At the Stillinger-Weber (force field) level, zinc-blende ZnS in F-43m (-1.5% uniaxial strain along [111]) shows a volume of 19.7 Å³/atom. In experiments on unstrained ZnS (F-43m), the volume is 19.78 Å³/atom (diffraction). At the HSE06 level, KPaO3 in Pnma shows a calculated band gap of 5.02 eV. According to rVV10, a sheet of SnSb2Te4 in R-3m (2 layers) has a cleavage energy of 0.44 J/m2. According to LDA, CaCN2 in R-3m (on the lattice of CdCN2) has a lowest optical phonon at the zone centre (negative if imaginary) of 297.0 cm⁻¹. According to HSE06@PBE, CsNaClI in R3m has a calculated smallest direct gap of 4.415 eV. At the PET-MAD, anharmonic (SCPH), static frequency at 300 K, on a structure that the potential relaxed and DFT didn't level, GaSbO4 in I4_1md (temperature: 300) shows a static frequency of the lowest optical mode at Γ at 300 K by SCPH in a learned potential of 126 cm⁻¹. At the PBEsol level, CaTiO3 in R-3 shows a density of 3.767 g/cm³, a mean distance to the nearest neighbour of 1.960 Å, a lattice constant a of 5.273 Å, a lattice constant c of 14.93 Å and a mean distance from the Ca site to its 6 nearest neighbours of 2.339 Å. Experiment gives CaTiO3 (perovskite, Pnma) a density of 3.98 g/cm³. At the r²SCAN level, LaYRu3Si3 in P4/nmm shows a volume of 18.3 Å³/atom. At the PBEsol level, Zr5Pb3B in P6_3/mcm shows a density of 9.73 g/cm³ and a states at Fermi level of 0.54 per eV per atom. According to r²SCAN+rVV10, InBF4 in P4/nmm has a net magnetic moment of 0.00 μB/atom. According to r²SCAN, harmonic, OsSbS in P2_1/c (element: Sb) has a lowest optical phonon at Γ (negative if imaginary) by r2SCAN of 110 cm⁻¹, a highest phonon at Γ without the LO shift by r2SCAN of 430 cm⁻¹, a lowest phonon among the waves that double the cell (negative if imaginary) by r2SCAN of 71 cm⁻¹, a most imaginary phonon (negative, or 0 if there is none) by r2SCAN of 0 cm⁻¹, a top of the phonon spectrum by r2SCAN of 430 cm⁻¹ and a mean phonon frequency by r2SCAN of 224 cm⁻¹. At the r²SCAN level, CaMo2Al4 in I4/mmm shows a volume of 17.4 Å³/atom.